r2SCAN+rVV10 run on rubidium uranium neptunium sulfide (Rb₂U₂NpS₆) (C2/m, no. 12) finished: magnetic moment on the uranium atom = 2.29 Bohr magnetons, magnetic moment on the neptunium atom = 3.58 Bohr magnetons
r2SCAN, for its lowest face run on BGe₂Li₂Ru₂ (I4/mmm, no. 139) finished: surface energy = 0.32 J m-2, WF = 3.10 eV
r2SCAN run on Fe3Ni (I4/mmm) finished: Fe 3d PDOS at EF (states/eV/Fe atom) = 0.41, Ni 3d PDOS at EF (states/eV/Ni atom) = 0.37
r2SCAN run on Ce2Co7B3 (P6/mmm) finished: atomic volume = 11.7 Å³ per atom; vs measured: volume = 11.88 Å³/atom (diffraction)
r2SCAN run on Ag₄FSe₂ (Cmcm, no. 63) finished: average Bader volume per Ag atom = 18.6 Å3, average Bader volume per Se atom = 23.7 Å3, average Bader volume per F atom = 12.1 Å3
PET-OMat-S (machine-learned potential) run on intermetallic Lu₂NiZn (Fm-3m, no. 225) finished: lowest Γ-point phonon frequency excluding acoustic modes (imaginary reported as negative) = 71.90 1/cm
PBEsol+DMFT run on calcium titanium oxide (Ca₂Ti₂O₅) (P4/mmm, no. 123) finished: largest persistent d-electron local moment in the paramagnet = 0.151 Bohr magnetons, largest instantaneous d-shell moment m_inst = 1.321 Bohr magnetons, quasiparticle mass enhancement 1/Z = 1.252
r2SCAN run on lutetium bismuth oxide (LuBi₃O₆) (R-3, no. 148), (21-34) facet, outermost layer O, subsurface O and Bi₂O finished: outward relaxation of surface O atoms relative to the slab center = -0.91 Å
r2SCAN run on palladium platinum antimonide (Pd₂PtSb) (P4/mmm, no. 123) finished: formation energy = -0.29 eV/atom
r2SCAN run on palladium silicide (Pd₄Si) (Fdd2, no. 43) finished: Drude plasma frequency = 4.38 eV, rms electron group velocity at EF = 4.94 ×10⁵ m/s, interconnect figure of merit ρλ = 13.8 ×10⁻¹⁶ Ω m², smallest principal plasma frequency = 4.00 eV, largest principal plasma frequency = 5.03 eV, resistivity–mean free path product along the best axis = 10.7 ×10⁻¹⁶ Ω m²
r2SCAN+rVV10 run on intermetallic Ba₂PdGa (R3m, no. 160) finished: N(EF) = 0.73 per eV per atom
r2SCAN+rVV10 run on neodymium antimonide (Nd₄Sb₃) (I-43d, no. 220) (remark: 4f moments left out) finished: magnetization M = 0.00 Bohr magnetons per atom
r2SCAN run on Al₃La₂RhSi₂Y (Amm2, no. 38) (remark: metallic, and in good metals electrons carry most of the heat) finished: K/G = 1.65, longitudinal speed of sound = 5.41 km s⁻¹, shear wave velocity = 3.13 km s⁻¹, average elastic wave velocity vm = 3.47 km s⁻¹, Debye temperature TD = 373 K, minimal lattice thermal conductivity (k_min) = 0.85 W/m·K
r2SCAN+rVV10 run on cesium praseodymium promethium sulfide (Cs₃PrPm₂S₆) (C2/m, no. 12) finished: electron effective mass = 0.50 m0
r2SCAN run on barium palladium fluoride (BaPdF₄) (I4/mcm, no. 140) finished: elastic stiffness C11 = 70.9 GPa, elastic stiffness C12 = 59.6 GPa, elastic stiffness C13 = 51.7 GPa, elastic stiffness C33 = 87.5 GPa, elastic stiffness C44 = 15.5 GPa, elastic stiffness C66 = 24.0 GPa
r2SCAN with HSE06 band edges run on Al₂Ca₄O₁₁Si₂ (C2, no. 5), oxygen monovacancy (V_O), 4c site (0.22, 0.23, 0.99) (remark: further charges may be stable) finished: ZPL (h⁺ capture at q = +1) = 3.67 eV, reorganization energy for hole capture by the q = +1 defect = 1.60 eV, mean phonon energy ħω for hole capture at q = +1 = 67 meV, Huang–Rhys factor S (lower bound, hole capture, q = +1) = 23.8, classical activation barrier to radiationless hole capture at a centre of charge +1 = 0.67 eV, PL peak position for radiative hole capture by the +1 charge state = 2.07 eV